Calculated properties

Within r²SCAN, β-tin is found to have a work of adhesion to MgO(001) by r2SCAN of 0.09 J/m², an energy of the interface with MgO(001) by r2SCAN of 1.51 J/m² and a wetting ratio with MgO(001) by r2SCAN of 0.09. SnAgSi2Te6 (C2/c) was studied in HSE06, where its calculated band gap equals 0.00 eV. W3Mn3Si2 (R32) was studied in MACE-MPA-0 (machine-learned potential), where its volume equals 13.1 Å³/atom. the cubic SrZrO3 (110)/tetragonal HfO2 (100) heterojunction was studied in r2SCAN+rVV10 with HSE06 band edges, where its valence offset (film less substrate) equals 0.201 eV and its conduction offset (film less substrate) equals -1.25 eV. Within MACE-MPA-0 (machine-learned potential), a neutral Y-on-Ru antisite defect (site 1 of 2) in RuY3O6 (R-3) (vs. pure elements, 40 atoms/cell) (remark: doubtful: it relaxed to a cell whose proportions differ from the given one's by over 8%) is found to have a defect formation energy of -5.90 eV. Within r²SCAN, Nb3NpCs2O12 (R-3m) is found to have an energy above hull of 21 meV/atom, a cohesive energy of 6.05 eV/atom, a density of 5.41 g/cm³ and a formation energy with spin-orbit coupling of -2.789 eV/atom. Within optB86b-vdW, Be2PN3 (Cmc21) (remark: doubtful: it includes the strain energy of another functional's geometry) is found to have an energy of formation of -1.18 eV/atom. Within r2SCAN+rVV10, silver zinc phosphate (AgZnPO4) (I-4) is found to have an energy of formation of -1.80 eV/atom. Within HSE06 + SOC, p-type conduction in SrMgS2O8 (R-3) (remark: The holes are so heavy that they may hop rather than move in bands, which the calculation assumes) is found to have a Seebeck coefficient at 900 K (doping 1e+18 per cm³) of 922 μV/K, a Seebeck coefficient at 900 K (doping 1e+19 per cm³) of 724 μV/K, a Seebeck coefficient at 900 K (doping 1e+20 per cm³) of 525 μV/K and a Seebeck coefficient at 900 K (doping 1e+21 per cm³) of 328 μV/K. Within r²SCAN, Ca3Ti2O7 (Imm2) is found to have a highest polar longitudinal frequency of 825 cm-1. Zr2TiAg2 (Cmmm) was studied in r²SCAN, where its interband ε2 (0.5 eV) equals 58, its interband ε2 (0.75 eV) equals 38, its interband ε2 (1 eV) equals 37, its interband ε2 (1.25 eV) equals 41, its interband ε2 (1.5 eV) equals 39 and its interband ε2 (2 eV) equals 32. Within r2SCAN+rVV10, PaTl6Cl12 (R-3) is found to have a states at the Fermi level of 0.58 per eV per atom. Within r²SCAN, LiB15 (Imma) is found to have an energy of formation of -0.09 eV/atom. SnCaSe2 (R-3m) was studied in r2SCAN+rVV10, where its distance to the next valence band equals 1.55 eV. Al6Te2Se3S (P3m1) was studied in PET-OMAD-S+D3(BJ) (machine-learned potential), where its volume equals 24.5 Å³/atom. Within HSE06, MoVNb (P3m1) is found to have an elastic constant C13 of 171.1 GPa, an elastic constant C33 of 256.2 GPa, an elastic constant C44 of 81.14 GPa, a Poisson's ratio (Hill average) of 0.354, a longitudinal speed of sound in a polycrystal of 5.958 km/s and a transverse speed of sound in a polycrystal of 2.830 km/s. Experiment gives MoVNb (alloy, Im-3m) a Poisson's ratio of 0.375 (Hill average of constants from in-situ neutron diffraction).